DFT results

With r2SCAN+rVV10, we obtain for Na$_3$PmDy$_2$Te$_6$ (sodium promethium dysprosium telluride) (C2/m) a m$_e$* of 0.45 mₑ.
Calculations on Pt$_2$Se$_3$ (platinum selenide) (R$\bar{3}$m) with r2SCAN+rVV10 yield a percentage lattice strain Δa/a at 1% volume dilatation of 0.04 and a percent change in lattice parameter c per 1% change in volume of 0.91.
With DFT-r2SCAN, we obtain for intermetallic CoIr$_2$ (Immm) an elastic constant C$_{11}$ of 609 GPa, an elastic constant C$_{12}$ of 196 GPa, an elastic constant C$_{13}$ of 143 GPa, an elastic constant C$_{22}$ of 432 GPa, an elastic constant C$_{23}$ of 220 GPa and an elastic constant C$_{33}$ of 557 GPa.
Calculations on LaMnCuGe2 (I-4m2) with DFT-r2SCAN yield a density ρ of 7.06 g/cm³, an energy above the lowest-energy combination of other phases of 20 meV per atom, a cohesive energy (E$_{coh}$) of 4.37 eV/atom and a DOS at E$_F$ of 0.39 per eV per atom.
Calculations on As on the S site in HfS$_3$ (hafnium trisulfide) (P2$_1$/m) (site 2e at 0.03 0.25 0.83) with r2SCAN+rVV10 with HSE06 band edges yield a PL band width W(300 K) for hole capture by the -1 state of 0.31 eV.
With r2SCAN+D3, we obtain for NaV2O4 (C2/c) an atomic volume of 11.4 Å^3/atom. Measurements on it find a volume of 11.58 Å³/atom (293 K, diffraction).
With DFT-r2SCAN, we obtain for Sc4Ni5Al (P4/mmm) an electric field gradient V$_{zz}$ at Al of -0.74 ×10²¹ V/m², an Al quadrupolar asymmetry parameter η$_Q$ of 0.00, an Al NQCC (absolute value) of 2.62 MHz and a max. NQR freq. (Al) of 0.787 MHz.
Calculations on Ba3Mg2Zn4 (C2/m) with DFT-r2SCAN yield an electric field gradient V$_{zz}$ at Mg of 1.47 ×10²¹ V/m², a Mg quadrupolar asymmetry parameter η$_Q$ of 0.27, a Mg NQCC (absolute value) of 7.05 MHz and a max. NQR freq. (Mg) of 2.09 MHz.
With DFT-r2SCAN, we obtain for intermetallic Y$_3$Co$_2$In$_3$ (C2/m) a total magnetic moment per atom of 0.00 μB per atom.
Calculations on Mg$_3$OSe$_2$ (Immm) with DFT-r2SCAN yield a m$_h$* (harmonic average over directions) of 0.549 mₑ and an optical transition energy (median) of 7.021 eV.
With DFT-r2SCAN, we obtain for D024 TiPt3 (P63/mmc) a resistivity × MFP, worst axis of 92.3 ×10⁻¹⁶ Ω m².
With DFT-r2SCAN, we obtain for intermetallic SrMgGa$_2$ (Pnma) a mean Bader basin volume V$_{Bader}$ of Sr of 21.1 Å³, a mean Bader basin volume V$_{Bader}$ of Mg of 9.3 Å³ and a mean Bader basin volume V$_{Bader}$ of Ga of 34.7 Å³.
Calculations on SrBiVO$_5$ (strontium bismuth vanadium oxide) (P$\bar{1}$) with DFT-r2SCAN yield a density ρ of 5.59 g/cm³, an energy above the lowest-energy combination of other phases of -22 meV per atom and a cohesive energy (E$_{coh}$) of 5.39 eV/atom.
With DFT-r2SCAN, we obtain for NiMn$_2$PdPt$_2$Fe$_2$ (C2/m) an a-axis length of 7.916 Å, a b of 7.108 Å, a unit cell dimension c of 5.594 Å, a density ρ of 11.57 g/cm³, a mean nearest-neighbor separation of 2.660 Å and a ∠(a, c) of the conventional cell of 134.9 °.
With B3LYP, we obtain for M'-type yttrium tantalate (on the r2SCAN structure) a calculated minimum vertical gap between the valence and conduction bands of 6.41 eV. As measured, YTaO4 (C2/c) has a band gap of 5.0 eV (transmittance).
With DFT-r2SCAN, we obtain for Mg2Pd5P2 (P4/mmm) a bulk modulus K of 140 GPa.